DFT results

crystal; symmetry; case; functional; remark; result; experiment
Y₈P₄S₃; C2/m, #12; -; r2SCAN meta-GGA; -; "optical dielectric constant (real part, 633 nm) 0.08; imaginary part of the dielectric function at 633 nm 4.0"; -
DyPSeS₃; P1̄, #2; -; r2SCAN+rVV10 shifted to the HSE06 gap; 4f levels left out; "optical absorption edge at 1 μm⁻¹ (direct transitions only) 2.97 eV; computed blueshift of the absorption onset from the bandgap 0.30 eV; optical absorption edge at 10 μm⁻¹ (direct transitions only) 3.75 eV; direct contribution to the absorption coefficient at 589 nm 0.00 per μm; limiting efficiency of a 0.5-micrometre-thick solar cell based on the direct absorption spectrum 4.1 %"; -
InTlCs₂Br₆; P2₁/c, #14; -; r2SCAN+rVV10; -; "E_above_hull 23 meV atom⁻¹; cohesive energy of the solid 3.00 eV/atom; density ρ 4.69 g/cc; spin-orbit-corrected formation energy per atom -1.434 eV/atom"; -
rock-salt TiN; Fm3̄m, #225; -; TPSS; -; E_form -1.8 eV/atom; formation enthalpy = -337.6 kJ/mol (osbornite, 298 K)
cuprite (Cu₂O); -; -; r2SCAN meta-GGA; -; harmonic average of the effective mass of holes over crystal directions 0.418 m_e; hole mass = 0.58 m_e (cuprite)
Ni₃MgF₈; R3̄m, #166; absolute temperature 300 K; r2SCAN+U+rVV10; -; "median speed of the phonons responsible for heat conduction along the easiest heat-flow direction 2.7 km/s; median relaxation time τ of the heat carriers in the direction of maximum thermal conductivity 6.7 ps"; -
In₆PAs₅; P4̄m2, #115; -; PET-MAD-S 1.6 (machine-learned potential); -; bulk elastic modulus 57 GPa; -
Ga₃PtTi₂; P6₃/mmc, #194; -; r2SCAN + SOC; -; "Ti orbital magnetic moment (spin quantization axis along a) -0.008 Bohr magnetons; orbital moment μL of Ti with magnetisation parallel to [120] -0.004 Bohr magnetons"; -
orthorhombic HfSrO₃; Pnma, #62; -; r2SCAN meta-GGA; -; "ε∞ 4.08; minimum optical phonon frequency at q = 0 88 cm-1; highest optical phonon frequency for q → 0 including the nonanalytic term 814 cm-1; mean infrared-active phonon frequency 169 cm-1"; -
GaIn₇As₈; F4̄3m, #216; -; r2SCAN+rVV10; -; E_form -0.4 eV/atom; -
AlTaSi; Fdd2, #43; -; r2SCAN meta-GGA; -; "ε2^inter(3 eV) 14; ε2^inter(5 eV) 20"; -
beta-W; -; substitutional Ti (TiW) (14-fold site), 3.12% Ti substitution; r2SCAN meta-GGA; -; average DOS within approximately ±0.4 eV of the Fermi level 0.413 states/eV per atom; -